DFT results

| Formula | Space group | Case | Method | Calculated band gap [eV] | experimental value |
|---|---|---|---|---|---|
| YPt4Ge (001) | Pmma | 13.7 Å film | HSE | 0.0 | - |
| w-BN | P63mc | - | r²SCAN+rVV10 | 5.7 | BN (hexagonal layered, P63/mmc): band gap 6.08 eV (two-photon excitation spectroscopy) |
| Ba2SrTe2 | P4/mbm | - | r²SCAN+rVV10 | 0.0 | - |
| C6H4CuN5 | P-1 | - | r²SCAN+rVV10 | 1.9 | - |
| Sc5HfAs6 | C2/m | - | r²SCAN | 0.0 | - |
| LiMgTeI | R3m | - | HSE | 3.6 | - |
| Na3PaZr2Se6 | P-1 | - | HSE | 0.0 | - |
| ZrNbSn | I4/mmm | - | HSE | 0.0 | - |
| γ-GaSe | R3m | +3% shear strain between [11-20] and [1-100] | evGW@r²SCAN | 2.3 | unstrained GaSe (R3m): band gap 2.1 eV (Photoluminescence) |
| Ti4Nb2Mn6Sn | R-3m | - | r²SCAN | 0.0 | - |
| Hf2NbIn | P4/mmm | - | r²SCAN | 0.0 | - |
| C11H14N4O9Zn | P-1 | - | HSE | 3.8 | - |
| Cs2TlYbF6 | Fm-3m | - | HSE | 4.6 | - |
| Na3TcCl8 | C222 | - | HSE | 0.0 | - |
| HgBeTe2 | I-42d | - | HSE06+D3 | 1.9 | - |
| rock-salt MgTe | - | - | r²SCAN | 1.0 | MgTe (phase not stated): band gap 3.49 eV |
| Sr4As2N | I4/mmm | on the lattice of Sr4Au2N | HISS | 0.0 | - |
| Mn5O8 | C2/m | - | HSE | 2.3 | - |
| Lu(IO3)3 | P2_1/c | - | HSE | 5.2 | - |
| ZnAl2GeSe6 | P-4 | - | r²SCAN+rVV10 | 1.8 | - |
| D03 Fe3Al | - | +2% biaxial strain in the (111) plane | DFT-LDA | 0.0 | unstrained Fe3Al (Fm-3m): band gap 0 eV (metallic, no gap) |
| GeNb2O6 | R3m | - | HSE | 3.0 | - |
| TaTi3C2N2 | P-6m2 | - | DFT-LDA | 0.0 | - |
| C8H12ClNO6 | P-1 | - | r²SCAN+rVV10 | 4.2 | - |